DFT results

According to HSE06, CaPtSc2O5 (Cmcm) has a theoretical least direct gap of 3.08 eV.

According to PBEsol, Hf2N2S (P-3m1) (at a pressure of 12 GPa) has a lowest optical phonon at the zone centre (negative if imaginary) of 127.2 cm⁻¹ and a lattice thermal conductivity along the c axis at 300 K of 16.69 W/(m K).

According to MS2, fcc strontium has a volume of 55.2 Å³ per atom. In the lab, it shows a volume of 56.32 Å³/atom (diffraction).

According to PET-MAD, in a cluster expansion on structures that the potential relaxed and DFT didn't, BaBiSr (I4/mmm) (pair: Ba Sr) has a disordering temperature by a learned potential's cluster expansion of 1300 K, a share of antisites at 1000 K by a learned potential's cluster expansion of 13.1 % and an ordering energy by a learned potential's cluster expansion of 50 meV per atom.

At the r2SCAN level, BPt3Th (P4mm) shows a magnetic moment of 0.00 μB per atom.

According to r2SCAN, B4Nb2Ti (Immm) has a density of 6.45 g/cm³, an energy above competing phases of 18 meV/atom, a cohesive energy of 6.99 eV/atom and a states at Fermi level of 0.18 per eV per atom.

According to a learned potential, quasi-harmonic to first order, on a structure that the potential relaxed and DFT didn't, Sm2CuCoO6 (R-3) has a mean linear thermal expansion at 300 K by a learned potential of 17.3 10⁻⁶/K, a mean Grüneisen parameter at 300 K by a learned potential of 2.84, a thermal pressure coefficient at 300 K by a learned potential of 8.84 MPa/K, a thermal expansion along a at 300 K by a learned potential of 6.2 10⁻⁶/K, a thermal expansion along b at 300 K by a learned potential of 6.2 10⁻⁶/K and a thermal expansion along c at 300 K by a learned potential of 39.4 10⁻⁶/K.

At the PBEsol level, TeO2 (P21/c) shows a static dielectric constant of 21.6. In experiments on TeO2 (P41212), the static permittivity is 23.4 (single crystal, 298 K).

According to r2SCAN, BaO6SrZr2 (Amm2) has an electron effective mass of 0.54 electron masses.

According to r2SCAN, Ca(OH)F (P21/m) has a density of 2.79 g/cm³, an energy above competing phases of 12 meV/atom and a cohesive energy of 4.88 eV/atom.

According to PBEsol+DMFT at 600 K, Cu3Ir4O12 (Im-3) (double counting: following, kelvin: 600) has a magnetic ions' share of the states at the poorer edge of the gap by DMFT, taken as 0 if there is no gap or a wide band sets it of 0.0 %.

According to Boltzmann equation in PET-OMAD (on a structure that the potential relaxed and DFT didn't), NaPZn (P6_3/mmc) (temperature: 300) has a mean lattice thermal conductivity at 300 K by the Boltzmann equation in a learned potential of 3.00 W/(m K), a lattice thermal conductivity in its best direction at 300 K by the Boltzmann equation in a learned potential of 3.80 W/(m K), a lattice thermal conductivity in its worst direction at 300 K by the Boltzmann equation in a learned potential of 1.20 W/(m K), a ratio of the best direction's lattice thermal conductivity to the worst's at 300 K by the Boltzmann equation in a learned potential of 3.24, a mean lattice thermal conductivity with one isotope of each element at 300 K by the Boltzmann equation in a learned potential of 3.00 W/(m K) and a mean width of the phonons, as a share of their frequency, at 300 K by the Boltzmann equation in a learned potential of 3.1 %.

At the HSE06 level, ZrTiF6 (Fm-3m) shows a theoretical least direct gap of 1.82 eV.

According to r2SCAN+rVV10, IrSnY (P-62m) has a formation energy of -0.92 eV per atom.

According to PBE, PV6Zn (Pm-3) has a density of 6.43 g/cm³, an energy above competing phases of 68 meV/atom, a cohesive energy of 4.89 eV/atom and a states at Fermi level of 1.73 per eV per atom.

At the DD-RSH-CAM with spin-orbit coupling level, AcN3Zn3 (P6_3/m) shows a theoretical excess of the least direct gap over the band gap by DD-RSH-CAM of 0.00 eV.